## ZB InP, at 2 GPa
GW (G0W0@PBE) results
computed band gap: 1.38 eV
measured: InP (zincblende, F-43m) at ambient pressure: band gap = 1.34 eV (300 K, direct)

## Cu4SiS4 (space group P2_1/c)
r²SCAN results
formation energy: -0.42 eV per atom

## SrAcTl2 (space group Amm2)
PET-MAD, harmonic, on a structure that the potential relaxed and DFT didn't results
lowest optical phonon at Γ (negative if imaginary) by a learned potential: 47 cm⁻¹
highest phonon at Γ without the LO shift by a learned potential: 108 cm⁻¹
lowest phonon among the waves that double the cell (negative if imaginary) by a learned potential: 22 cm⁻¹
most imaginary phonon (negative, or 0 if there is none) by a learned potential: 0 cm⁻¹
top of the phonon spectrum by a learned potential: 113 cm⁻¹
mean phonon frequency by a learned potential: 69 cm⁻¹

## LiNbO3-type LiTaO3
HSE06@PBE results
computed band gap: 5.65 eV
measured: band gap = 4.7 eV

## Ti2CS (space group P63/mmc)
r²SCAN results
bulk modulus: 189 GPa
measured: bulk modulus = 191 GPa (powder, synchrotron X-ray diffraction in a diamond anvil cell to 47 GPa)

## 6H hexagonal perovskite Ba3SrTa2O9, gap: G0W0, wavelength: 233, thickness: 500
r²SCAN+rVV10 with independent particles and G0W0's gap, at 233 nm results
refractive index at 233 nm, if that lies below the direct gap: 2.13
birefringence at 233 nm, if that lies below the direct gap: 0.098

## NbO (space group Pm-3m)
LDA results
density of states within about 0.2 eV of the Fermi level: 0.373 states/eV per atom

## In2TeSe2 (space group I41md)
perturbation theory for the dielectric response (r²SCAN) results
electronic permittivity behind the polarons: 5.95